{"formula": "K3CeNp2S6", "sg": "No. 12", "xc": "r2SCAN+rVV10", "ΔE_hull [meV atom⁻¹]": 0.0, "atomisation energy per atom [eV per atom]": 4.96, "density [g/cm³]": 4.68, "heat of formation with spin-orbit effects included [eV per atom]": -1.981}
{"formula": "Cu2CdSiTeS3", "sg": "No. 8", "case": "300 K", "xc": "r²SCAN", "50% thermal conductivity accumulation frequency at 100 nm grain size [cm-1]": 37, "90% thermal conductivity accumulation frequency at 100 nm grain size [cm-1]": 71}
{"formula": "BaAg2SiS3Se", "sg": "No. 1", "xc": "PET-OMat-S+D3(BJ) (machine-learned potential)", "bulk elastic modulus [GPa]": 48}
{"formula": "film of a-Ga0.9La0.1O1.5 on GaN", "xc": "dielectric-dependent PBE0", "remark": "a learned potential made the glass", "theoretical E_g of the dielectric [eV]": 4.921}
{"formula": "CsH2N", "sg": "No. 1", "experiment": "CsH2N (P4/nmm): formation enthalpy = -0.3068 eV/atom (single crystal, 298 K)", "xc": "r²SCAN", "E_form [eV per atom]": -0.4}
{"formula": "Zr3CoAl3Ge2", "sg": "P-62m", "xc": "r²SCAN", "unscreened Drude plasma energy [eV]": 2.79, "minimum unscreened ħω_p over polarizations [eV]": 2.71, "lowest plasmon energy [eV]": 17.22, "solar absorptivity of the opaque material [%]": 48, "daylight transmission at 10 nm thickness [%]": 22, "hyperbolic bandwidth [eV]": 0.00}
{"formula": "MgPd4Pt", "sg": "Cmmm", "xc": "r²SCAN", "interband part of Im ε(ω) at a photon energy of 0.5 eV": 107, "interband part of Im ε(ω) at a photon energy of 0.75 eV": 68, "interband part of Im ε(ω) at a photon energy of 1 eV": 54, "interband part of Im ε(ω) at a photon energy of 1.25 eV": 44, "interband part of Im ε(ω) at a photon energy of 1.5 eV": 32, "interband part of Im ε(ω) at a photon energy of 2 eV": 19}
{"formula": "huntite-type DyAl3(BO3)4", "xc": "r²SCAN", "E_form [eV per atom]": -3.1}
{"formula": "Ca2NI", "sg": "P63/mmc", "xc": "r²SCAN", "r2SCAN-calculated gap in the absence of spin-orbit effects [eV]": 2.75}
{"formula": "Cs2GdErTe4", "sg": "No. 164", "xc": "r2SCAN+rVV10", "E_form [eV per atom]": -1.6}
{"formula": "half-Heusler ZrCoSn", "xc": "r²SCAN", "ω_p [eV]": 2.86, "root-mean-square Fermi velocity [×10⁵ m/s]": 2.48, "bulk resistivity × electron mean free path [×10⁻¹⁶ Ω m²]": 16.2}
{"formula": "U2PtC2", "sg": "No. 139", "case": "(001) facet, terminated by half a layer of Pt, with U beneath", "xc": "r²SCAN", "γ_surf [J m-2]": 1.9}
{"formula": "barytocalcite BaCa(CO3)2", "case": "positive charge carriers (holes)", "xc": "HSE06 + SOC", "thermoelectric power (TEP) at 900 K with doping of 1e+18 per cubic centimetre [μV K⁻¹]": 770, "thermoelectric power (TEP) at 900 K with doping of 1e+19 per cubic centimetre [μV K⁻¹]": 571, "thermoelectric power (TEP) at 900 K with doping of 1e+20 per cubic centimetre [μV K⁻¹]": 374, "thermoelectric power (TEP) at 900 K with doping of 1e+21 per cubic centimetre [μV K⁻¹]": 183}
{"formula": "Se", "sg": "No. 136", "experiment": "Se (P21/c): volume = 28.47 Å³/atom (173 K, diffraction)", "xc": "r2SCAN+rVV10", "remark": "doubtful: the k-mesh, or the interpolation on it, may be too coarse", "V/N [Å3/atom]": 27}
{"formula": "TaNi2Ga on Si(001)", "xc": "r2SCAN with HSE06 band edges", "remark": "this method failed its lab check", "n-type SBH [eV]": 0.52, "p-type SBH [eV]": 0.60}
{"formula": "VNi4Ge", "sg": "No. 12", "case": "(100) facet", "xc": "r²SCAN", "workfunction [eV]": 4.8}
{"formula": "CsNiI3", "sg": "No. 194", "experiment": "optical gap = 1.47 eV (powder, diffuse reflectance)", "xc": "HSE06", "theoretical band gap [eV]": 2.6}
{"formula": "glassy silicon-oxygen (33.3 at.% Si and 66.7 at.% O)", "case": "V(O) center, average over sites, Fermi level at the valence band maximum, referenced to the O2 molecule", "xc": "r²SCAN", "remark": "the same calculation in HSE06 failed its lab check; a learned potential made the glass", "formation energy in charge state +2 [eV]": 1.84, "formation energy in charge state +1 [eV]": 4.06, "formation energy in charge state 0 [eV]": 5.24, "formation energy in charge state -1 [eV]": 11.78, "formation energy in charge state -2 [eV]": 18.02}
{"formula": "calcite-type GaBO3", "xc": "r²SCAN", "temperature derivative of the valence band maximum energy at 300 K without thermal expansion [meV/K]": 0.45, "shift of the valence band top due to zero-point vibrations in a fixed cell [meV]": 391, "phonon-induced shift of the valence band top at T = 300 K in a fixed cell [meV]": 461}
{"formula": "G-phase Ti6Co16Si7", "xc": "r²SCAN", "⟨V_Bader⟩(Ti) [Å3]": 10.8, "⟨V_Bader⟩(Co) [Å3]": 12.1, "⟨V_Bader⟩(Si) [Å3]": 11.5}
{"formula": "Ba2CuScO4", "sg": "No. 123", "xc": "r²SCAN", "abs(C_Q) for Cu [MHz]": 54.4, "highest nuclear quadrupole resonance frequency of copper [MHz]": 27.2, "zz component of the Sc electric-field-gradient tensor in its principal axis system [×10²¹ V/m²]": 6.03, "asymmetry parameter of the electric field gradient at Sc": 0.00, "abs(C_Q) for Sc [MHz]": 32.1, "highest nuclear quadrupole resonance frequency of scandium [MHz]": 6.87}
{"formula": "Li2H4O2BrI", "sg": "No. 25", "case": "-1% strain applied along the [001] axis", "xc": "DD-RSH-CAM", "theoretical band gap [eV]": 6.5}
{"formula": "BaRh6B4", "sg": "No. 191", "xc": "r²SCAN", "density [g/cm³]": 8.38, "formation energy ΔE_cp relative to the most competing phases [meV atom⁻¹]": 56, "atomisation energy per atom [eV per atom]": 5.83, "density of states at the Fermi level [per eV per atom]": 0.26}
{"formula": "Sc4C3", "sg": "No. 220", "case": "Li(i) center", "xc": "HSE06", "(+/0) charge transition level above the VBM [eV]": 1.01, "(+/0) charge transition level below the CBM [eV]": 0.00}